With DD-r2SCANH, we obtain for tetragonal Cs$_{2}$PdMgBr$_{6}$ (I4/mmm) a calculated electronic band gap of 2.65 eV.
Calculations on layered perovskite Sr2MoO4 (I4/mmm) (+2.4% shear strain between [110] and [001]) with v2-sregTM yield a calculated electronic band gap of 0.00 eV. In experiments on unstrained Sr2MoO4 (I4/mmm), the band gap is 0 eV (a metal, no gap).
Calculations on tetragonal RbNa$_{2}$CrO$_{4}$ (I$\bar{4}$2m) with HSE06 yield a calculated electronic band gap of 2.44 eV.
Calculations on trigonal K$_{2}$MgCoH$_{6}$ (P$\bar{3}$m1) (at 7.5 GPa) with LDA yield a calculated electronic band gap of 0.00 eV.
With HSE06, we obtain for a film with its surfaces parallel to the (10$\bar{1}$0) planes of Y$_{2}$RhGa$_{3}$ (about 14 Å thick (on the ordered crystal's own axes), with Al for the outermost Ga) a calculated electronic band gap of 0.00 eV.
Calculations on HfAg5 (P4/mmm) (+2% biaxial strain in the (001) plane, other dimensions held) with HSEsol yield a calculated electronic band gap of 0.00 eV.
Calculations on Lu3(SeO3)4F (P63) with r2SCAN yield a calculated electronic band gap of 5.19 eV.
With DD-r2SCANH with spin-orbit coupling, we obtain for monoclinic Rb$_{2}$PbS$_{2}$ (P2$_{1}$/c) a calculated electronic band gap of 3.00 eV.
Calculations on monoclinic EuTiO$_{3}$Br (C2/m) with HSE06 yield a calculated electronic band gap of 2.60 eV.
Calculations on Tl2Cu2SnSe4 (C2/m) with HSE06 yield a calculated electronic band gap of 0.00 eV.
With HSE06, we obtain for rhombohedral Na$_{3}$Tl$_{3}$PdO$_{8}$ (R$\bar{3}$m) a calculated electronic band gap of 2.32 eV.
With r2SCAN, we obtain for Sr2TaP2 (P42/mnm) a calculated electronic band gap of 0.00 eV.
Calculations on hexagonal NaTlTe$_{2}$ (P$\bar{6}$m2) with HSE06 yield a calculated electronic band gap of 0.00 eV.
With rev-vdW-DF2, we obtain for an ultrathin sheet of orthorhombic WSSe (Pmma) (1 layer) a calculated electronic band gap of 1.66 eV. In experiments on WSSe (P3m1), the optical gap is 1.84 eV (film, 1 layer, photoluminescence band centre).
Calculations on monoclinic LaTeO$_{4}$Cl (C2/m) with HSE06 yield a calculated electronic band gap of 3.74 eV.
With DD-RSH-CAM, we obtain for Al4CO4 (Cmc21) (+6.75% shear strain between [010] and [100]) a calculated electronic band gap of 6.40 eV.